{"compound": "triclinic RbCN5O2", "space_group": "P1", "system": "Si dopant on a N site (site 4 of 5), substitution level 1/20", "method": "HSE06", "cell parameter a [Å]": 5.245, "b-axis length [Å]": 6.872, "c-axis lattice parameter [Å]": 9.407, "avg. dopant–NN distance (2 neighbors) [Å]": 1.590, "relative change in volume per atom [%]": 8.171}
{"compound": "YMgIr", "space_group": "Pnma", "method": "r2SCAN", "bulk modulus [GPa]": 100}
{"compound": "MgZn3Te4", "space_group": "I-42m", "method": "HSE06", "calculated direct gap Eg^dir [eV]": 2.35, "ρ_calc [g/cm^3]": 5.03, "energy above the convex hull of competing phases [meV per atom]": 11, "lab value": "MgZn3Te4 (alloy, F-43m): band gap = 2.4 eV (UV-vis-NIR transmittance)"}
{"compound": "monoclinic ThCaK2S4", "space_group": "P2/m", "method": "r²SCAN with spin–orbit coupling", "spin splitting of the valence band [meV]": 0.00, "linear-in-k valence-band spin-splitting parameter [eV Å]": 0.00, "CB spin splitting [meV]": 0.00, "spin-splitting coefficient αCB [eV Å]": 0.00}
{"compound": "monoclinic AuLa3Te2", "space_group": "C2/m", "method": "r²SCAN+rVV10", "bare plasma frequency ωpl [eV]": 1.79, "rms band velocity at the Fermi level [×10⁵ m/s]": 2.10, "ρ0λ product [×10⁻¹⁶ Ω m²]": 34.6, "plasma frequency along the direction where it is lowest [eV]": 1.36, "largest intraband plasma frequency [eV]": 2.04, "ρ × λ (best axis) [×10⁻¹⁶ Ω m²]": 27.3}
{"compound": "monoclinic SnAu2SbBi2", "space_group": "Cm", "system": "at a pressure of 3 GPa", "method": "HSE06", "remark": "doubtful: it relaxed to a cell whose proportions differ from the given one's by over 8%", "calculated VBM–CBM gap [eV]": 0.00}
{"compound": "trigonal In3Ag8La", "space_group": "P3m1", "method": "r2SCAN", "400–700 nm absorption cross section per volume of a sphere in water in the small-particle limit [μm²/μm³]": 16, "700–1350 nm absorption cross section per volume of a sphere in water in the small-particle limit [μm²/μm³]": 2.6}
{"compound": "monoclinic SnSr2SbP", "space_group": "P2_1/m", "method": "r²SCAN+rVV10 shifted to the HSE06 gap", "calculated absorption onset relative to the band gap [eV]": 0.48, "photon energy at which the direct absorption coefficient reaches 10 μm⁻¹ [eV]": 2.04, "α_direct at λ = 589 nm [per μm]": 15, "limiting efficiency of a 0.5-micrometre-thick solar cell based on the direct absorption spectrum [%]": 18.0}
{"compound": "reidite (zirconium silicate)", "space_group": "I4_1/a", "system": "at a pressure of 15 GPa", "method": "PBEsol", "static dielectric constant": 15.1, "lab value": "ZrSiO4 (zircon, I41/amd) at ambient pressure: static permittivity = 12 (ceramic, approximate value)"}
{"compound": "L12 uranium trialuminide", "method": "r2SCAN", "bare plasma frequency ωpl [eV]": 4.83, "rms band velocity at the Fermi level [×10⁵ m/s]": 5.82, "ρ0λ product [×10⁻¹⁶ Ω m²]": 13.7}
{"compound": "orthorhombic ZnRhNi6", "space_group": "Fmmm", "method": "r2SCAN", "Rh local moment [μ_B]": 0.62, "Zn local moment [μ_B]": -0.04}
{"compound": "monoclinic Re2Hg5O10", "space_group": "P2_1/c", "method": "r²SCAN+rVV10", "E above hull [meV per atom]": 0.0, "E_coh [eV per atom]": 3.98, "ρ_calc [g/cm^3]": 8.77, "E_form (SOC) [eV per atom]": -1.135}